First-principles data

Q: What does a hybrid's calculation of manganese's light (HSE06 ΔSCF on r2SCAN+U's structure, scaled to measurement) give for TlMgF$_{3}$ [R-3m]?
A: The photon energy of Mn(II) emission is 2.24 eV.

Task: estimate the a hybrid's calculation of manganese's light (HSE06 ΔSCF on r2SCAN+U's structure, scaled to measurement) result for BaCaGa4O8 [Imm2].
Answer: photon energy of Mn(II) emission 1.768 eV

Q: What does a hybrid's calculation of manganese's light (HSE06 ΔSCF on r2SCAN+U's structure, scaled to measurement) give for Ba2ZnSe3 [Pnma]?
A: The photon energy of Mn(II) emission is 2.05 eV.

Task: estimate the a hybrid's calculation of manganese's light (HSE06 ΔSCF on r2SCAN+U's structure, scaled to measurement) result for Sr$_{2}$SbAs$_{3}$O$_{12}$ [P-31m].
Answer: photon energy of Mn(II) emission 2.57 eV